DFT results

Task: estimate the r2SCAN meta-GGA result for tetragonal La2RuPt (space group P4/mmm).
Answer: electrons per atom (filled shells, Pt 5d) 9.0 and band centre from the Fermi level (filled shells, Pt 5d) -3.11 eV

Q: What does r²SCAN+D4 give for monoclinic Mg2CdO3 (space group C2/c) (remark: doubtful: it includes the strain energy of another functional's geometry)?
A: The energy of formation is -2.41 eV/atom.

Q: What does DFT (PBEsol) give for palmierite-type Sr3V2O8 (-0.75% axial strain in the [1-100] direction)?
A: The volume is 13.8 Å³/atom.
In the lab, unstrained Sr3V2O8 (R-3m) shows a volume of 14.10 Å³/atom (diffraction).

Task: estimate the r2SCAN meta-GGA result for orthorhombic Ag5Au (space group Cmmm).
Answer: absorption of a small sphere in water (400 to 700 nm) 52 μm²/μm³ and absorption of a small sphere in water (700 to 1350 nm) 0.53 μm²/μm³

Q: What does r2SCAN meta-GGA give for Ba3IrO6 (space group C2/m)?
A: The Curie Weiss temperature is -148 K.

Q: What does r2SCAN meta-GGA give for tetragonal NbVO5 (space group P4/nmm) (ε = +2% along [001], all other strain components zero)?
A: The hole mass (harmonic mean over directions) is 2.113 m_e, the energy relative to the unstrained cell is 1.189 meV/atom and the uniaxial stress, positive in tension is 1.730 GPa.

Task: estimate the r²SCAN+rVV10 result for RbK(NH2)2 (space group Pm).
Answer: mean Bader basin volume (Rb) 26.5 Å³, mean Bader basin volume (K) 21.8 Å³, mean Bader basin volume (N) 21.4 Å³ and mean Bader basin volume (H) 4.7 Å³

Task: estimate the SevenNet-l3i5 (machine-learned potential) result for hexagonal Ta4TiN5 (space group P-6m2).
Answer: bulk modulus 315 GPa